First-principles data

* crystalline Mo3ZrC4 on amorphous HfSiO4: r2SCAN (remark: a learned potential made the glass; this method failed its lab check) Φm,eff 4.360 eV
* BaSr2Cu3O6 (P6/mmm), double counting: fixed, kelvin: 600: r2SCAN+DMFT at 600 K with a fixed double counting magnetic-ion character at the poorer band edge in DMFT, set to 0 if gapless or if a wide band determines the gap 0.00 %
* Na(N2H4)2(BH4) (Cc): r2SCAN abs(CQ) for B 0.088 MHz, highest ν_NQR(B) 0.046 MHz
* ZnPtF6 (R-3): r2SCAN electronic part of the relative permittivity (εel) 3.02, ionic dielectric constant 2.53, n 1.74, birefringence magnitude 0.044, reflectivity below the band gap 0.073, electronic polarizability 9.45 Å³ per formula unit
* C4H9NO4Se (Pc), (001) in-plane biaxial strain of +1.6%: HSE06+BSE Eb^exc of the direct-exciton ground state 2.752 eV
* CaPdF6 (P-31c): r2SCAN mean net atomic charge of Ca from Bader analysis 1.73 e, mean net atomic charge of Pd from Bader analysis 1.94 e, mean net atomic charge of F from Bader analysis -0.61 e
* BaTiSi3O9 (P-6c2): r2SCAN, at 300 K with vibrations V/N 14 Å3/atom; vs experimental value: volume = 13.31 Å³/atom (diffraction)
* Hf2SiO (P63/mmc), (0001) plane strained biaxially by +1.5%, remaining dimensions unchanged: PET-OMat-S (machine-learned potential) lowest ω_opt(Γ) (< 0 if imaginary) 51.17 cm⁻¹
* Zr2CO (P4mm): PBEsol V/N 12 Å3/atom
* Mn2PdAu9 (P4/mmm): r2SCAN mean net atomic charge of Mn from Bader analysis 1.10 e, mean net atomic charge of Pd from Bader analysis 0.04 e, mean net atomic charge of Au from Bader analysis -0.25 e
* hexagonal MoS2 (0001) on Ca5P3O12F (0001): r2SCAN+rVV10 interface separation energy 0.31 J/m2, shortest film–substrate distance 2.99 Å, interface dipole potential step ΔV 0.09 eV
* AuSnSb (P4222): revTPSS (remark: doubtful: it includes the strain energy of another functional's geometry) energy relative to the F-43m ordering 16.19 meV/atom
* YTa2N4 (Cmcm), (001) surface, terminated by YN over N: r2SCAN work function Φ 1.7 eV
* Sr3IrC3P2N (Pm): r2SCAN G_VRH 17.52 GPa, Hill Young's modulus EH 44.90 GPa, Poisson's ratio νH in the Hill approximation 0.281, polycrystalline P-wave velocity 3.642 km s⁻¹, vt (polycrystal) 2.009 km s⁻¹, Debye temperature (elastic) 239.0 K
* YRhC (P42/mmc), on the lattice of YCoC: PBEsol+DMFT maximum long-time d-shell magnetic moment in the paramagnetic phase 0.067 Bohr magnetons, maximum instantaneous local moment of a d shell 1.250 Bohr magnetons, quasiparticle mass enhancement factor m*/mb 1.054
* Au2NbGa (P4/mmm): r2SCAN E_f -0.1 eV/atom